DFT results

Compound; Symmetry; experiment; Theory; Remark; Result
C₁₀H₈N₂O₈; P2₁/c; -; r²SCAN+rVV10; -; mean electron effective mass 1.60 electron masses
KBiO2; C2/c; a = 7.831, b = 7.909, c = 5.969 Å (single crystal, single-crystal diffraction, on the paper's own axes); r2SCAN meta-GGA; -; "lattice constant a 7.854 Å; lattice constant b 7.959 Å; lattice constant c 5.967 Å; density 6.086 g/cm³; mean distance to the nearest neighbour 2.241 Å; β of the conventional cell 125.0 °"
tetraberyllium boride (Be₄B); P4/nmm; -; r2SCAN meta-GGA; -; "field gradient Vzz (B) 0.52 ×10²¹ V/m²; field gradient's asymmetry (B) 0.00; quadrupole coupling size (B) 0.508 MHz; highest NQR line (B) 0.254 MHz"
ScHfCoCu; F4̄3m; -; r2SCAN meta-GGA; -; formation energy -0.25 eV per atom
Na₆HgCl₈; Fm3̄m; -; r2SCAN meta-GGA; -; "energy above hull 3 meV/atom; cohesive energy 2.99 eV/atom; density 2.92 g/cm³; formation energy with spin-orbit coupling -1.832 eV/atom"
Y₃PdAl₅; P6̄2m; -; rSCAN; -; formation energy -0.74 eV per atom
monoclinic cerium phosphate; -; formation enthalpy -1939 kJ/mol (monoclinic); LAK; -; formation energy -3.31 eV per atom
amorphous Ti62Nb24Lu14 oxide; -; -; r²SCAN+rVV10; a learned potential made the glass; "harmonic heat capacity (100 K) 0.196 J/(g K); harmonic heat capacity (150 K) 0.307 J/(g K); harmonic heat capacity (200 K) 0.395 J/(g K); harmonic heat capacity (250 K) 0.462 J/(g K); harmonic heat capacity (300 K) 0.511 J/(g K); harmonic heat capacity (400 K) 0.575 J/(g K)"